First-principles data

Crystal; Symmetry; Case; Method; Remark; Result; observed
BaIrRhP2 (barium iridium rhodium phosphide); I-4m2, tetragonal; (100) surface plane, 7.8 Å film; BLYP; doubtful: the cells may differ in a second way, such as a distortion that only some of them made, so their differences needn't come from the stated change; E_vac − E_F 3.5 eV; -
IO6RbSr2; R-3, rhombohedral; -; r²SCAN; -; "hole effective mass m_h* in the (001) plane 4.0 mₑ; effective hole mass along the crystallographic c axis 5.3 mₑ"; -
Sn3Pb6Si5; R3m; -; GGA-PBEsol; -; density of states within about 0.4 eV of the Fermi energy 0.266 states/eV per atom; -
KNi2Se2 (potassium nickel selenide); I4/mmm, tetragonal; at 4 GPa; LDA; -; computed band gap 0.0 eV; KNi2Se2 (I4/mmm) at ambient pressure: band gap 0 eV (metallic, no gap)
rhombohedral PdCoO2(01-15) on sillenite-type bismuth silicon oxide (100); -; -; r2SCAN+rVV10; -; "shortest distance across the interface 1.93 Å; interface dipole potential step ΔV 0.85 eV"; -
Mn-Pt-Au compound MnPt2Au6; C2/m, monoclinic; -; r²SCAN; -; "mean atoms-in-molecules (AIM) basin volume for Mn 10.4 Å3; mean atoms-in-molecules (AIM) basin volume for Pt 17.8 Å3; mean atoms-in-molecules (AIM) basin volume for Au 17.4 Å3"; -
Cu-Au-Ga compound Cu2Au8Ga; C2/m, monoclinic; -; r²SCAN; -; "interband contribution to ε_2 at 3 eV 8.6; interband contribution to ε_2 at 5 eV 5.1"; -
Li7TaO6; R3; Ta on Li's site, site 3a at 0 0 0; DD-RSH-CAM; -; "(4+/3+) thermodynamic transition level above the valence band edge 4.40 eV; (4+/3+) thermodynamic transition level below the conduction band edge 3.78 eV; (3+/2+) thermodynamic transition level above the valence band edge 5.24 eV; (3+/2+) thermodynamic transition level below the conduction band edge 2.94 eV; (2+/+) thermodynamic transition level above the valence band edge 5.45 eV; (2+/+) thermodynamic transition level below the conduction band edge 2.73 eV"; -
InNbS2; P-6m2; -; r²SCAN; -; DOS(E_F) 0.40 per eV per atom; -
sodium diselenide; P63/mmc, hexagonal; -; r2SCAN and r2SCAN+rVV10; -; static k value 8; -
samarium gallium garnet; Ia-3d, cubic; -; r²SCAN; -; "electron effective mass for density of states calculations 0.34 mₑ; CB effective density of states at room temperature 5e+18 cm^-3; energy separation to the next conduction band 0.91 eV; m_h* 5.8 mₑ; m*_DOS,h 9.0 mₑ; N_V (300 K) 6.7e+20 cm^-3"; -
PbSnZnS3 (lead tin zinc sulfide); I4mm, tetragonal; -; MS-PBEl; -; formation enthalpy -0.3 eV atom⁻¹; -